Calculations on Pb2Sn2HgTe5 (space group Cm) with r2SCANh yield a mean atomic volume of 33.7 Å3/atom.

With r²SCAN, we obtain for indium gallium aluminum nitride (InGaAl2N4) (space group C2/m, #12) (under an applied pressure of 4 GPa) a mean atomic volume of 9.5 Å3/atom.

Calculations on potassium lithium niobium oxide (KLiNb2O6) (space group R3, #146) with PBEsol yield a mean atomic volume of 12.4 Å3/atom.

With r²SCAN, we obtain for sodium scandium hafnium nitride (NaSc7Hf2N10) (space group R3m, #160) (non-spin-polarized) a mean atomic volume of 11.8 Å3/atom.

Calculations on monticellite (CaMgSiO4) (space group Pnma) with revPBE yield a mean atomic volume of 12.9 Å3/atom. When CaMgSiO4 (Pnma) is measured, the volume is 12.20 Å³/atom (diffraction).

With PET-OMat-S (machine-learned potential), we obtain for CsO2Cl (space group Cmcm, #63) (under biaxial strain of +1.5% in the (100) plane) a mean atomic volume of 25.3 Å3/atom.

With r2SCAN+rVV10, we obtain for Rb2MnSeS2 (space group C2/m, #12) a mean atomic volume of 29.8 Å3/atom.

Calculations on IrRhZnGa (space group F-43m) (+1.5% biaxial strain in the (110) plane) with optB86b-vdW yield a mean atomic volume of 13.9 Å3/atom.